DFT results

[r2SCAN] Hf4InC2Sb (#187), at 2.5 GPa: lattice constant a = 3.335 angstrom, c = 14.21 angstrom, density ρ = 11.82 g/cm^3, avg. NN distance r_NN = 2.462 angstrom, distance from antimony to the closest atom in its first coordination shell = 2.970 angstrom, maximum first-shell bond length around antimony = 3.335 angstrom
[r2SCAN] HfV2Ta6C6 (#71): lattice constant a = 4.433 angstrom, lattice parameter b = 9.162 angstrom, c = 9.303 angstrom, density ρ = 12.64 g/cm^3, avg. NN distance r_NN = 2.108 angstrom
[r2SCAN+D3(BJ)] Ta2Se (#129), substitutional Zr impurity at the Ta site (ZrTa) (14-fold site), 1 in 16: lattice constant a = 3.374 angstrom, c = 9.944 angstrom, average nearest-neighbor distance at the 14-coordinate dopant site = 3.051 angstrom, change in cell volume per atom = 0.667 %
[r2SCAN] TaNiGa (#189): lattice constant a = 6.293 angstrom, c = 3.687 angstrom, density ρ = 12.19 g/cm^3, avg. NN distance r_NN = 2.465 angstrom
[r2SCAN] La2BiSbTe2 (P-4m2): lattice constant a = 4.460 angstrom, c = 9.749 angstrom
[PBEsol] Sr2FeGa3 (#194), substitutional Mn impurity at the Fe site (MnFe), 1 in 6 (remark: not the ground state): lattice constant a = 5.878 angstrom, c = 8.492 angstrom, average nearest-neighbor distance at the 6-coordinate dopant site = 2.657 angstrom, change in cell volume per atom = 0.496 %
[HSE06] SrCaMg4Al4N8 (#1), +2.25% biaxial strain in the (001) plane: lattice constant a = 6.117 angstrom, lattice parameter b = 6.128 angstrom, c = 6.530 angstrom, density ρ = 3.285 g/cm^3, avg. NN distance r_NN = 2.017 angstrom, distance from strontium to the closest atom in its first coordination shell = 2.664 angstrom
[r2SCAN] V2HfTa2C5 (R3m): lattice constant a = 3.110 angstrom, c = 37.65 angstrom
[r2SCAN] NbPtSi (#62), substitutional Fe impurity at the Pt site (FePt), 1 in 8: lattice constant a = 6.446 angstrom, lattice parameter b = 3.789 angstrom, c = 7.338 angstrom, average nearest-neighbor distance at the 4-coordinate dopant site = 2.339 angstrom, change in cell volume per atom = -1.684 %
[HSE06+D3] C2HCl5 (Pnma), at 2 GPa: lattice constant a = 10.23 angstrom, lattice parameter b = 10.16 angstrom, c = 5.881 angstrom, density ρ = 2.198 g/cm^3, avg. NN distance r_NN = 1.558 angstrom, distance from carbon to the closest atom in its first coordination shell = 1.089 angstrom
[HSE06] MgCdS2 (#123), at 3 GPa: lattice constant a = 3.735 angstrom, c = 5.287 angstrom, density ρ = 4.521 g/cm^3, avg. NN distance r_NN = 2.641 angstrom, distance from magnesium to the closest atom in its first coordination shell = 2.641 angstrom, maximum first-shell bond length around magnesium = 2.643 angstrom
[r2SCAN+D4] vacancy-ordered double perovskite Cs2TeBr6: lattice constant a = 10.973 angstrom [experiment: a = 10.888 Å (diffraction)]
[PBEsol] Ag8Zn2Ga, (001) surface slab, about 12 Å thick (on the ordered crystal's own axes): lattice constant a = 4.111 angstrom, lattice parameter b = 14.13 angstrom, avg. NN distance r_NN = 2.704 angstrom, vertical distance between the top and bottom atoms = 11.29 angstrom
[r2SCAN] Al2GeTe (#122), at 4 GPa: lattice constant a = 5.853 angstrom, c = 11.72 angstrom, density ρ = 4.205 g/cm^3, avg. NN distance r_NN = 2.472 angstrom, average nearest-neighbor distance at the 4-coordinate Te site = 2.686 angstrom
[r2SCAN+D3(BJ)] C12H4F4Cl2O2 (#2), at 1 GPa: lattice constant a = 5.482 angstrom, lattice parameter b = 5.479 angstrom, c = 9.376 angstrom, density ρ = 1.972 g/cm^3, avg. NN distance r_NN = 1.267 angstrom, distance from carbon to the closest atom in its first coordination shell = 1.081 angstrom
[r2SCAN-L] cubic GaMo4S8: lattice constant a = 9.803 angstrom [experiment: a = 9.74 Å (diffraction)]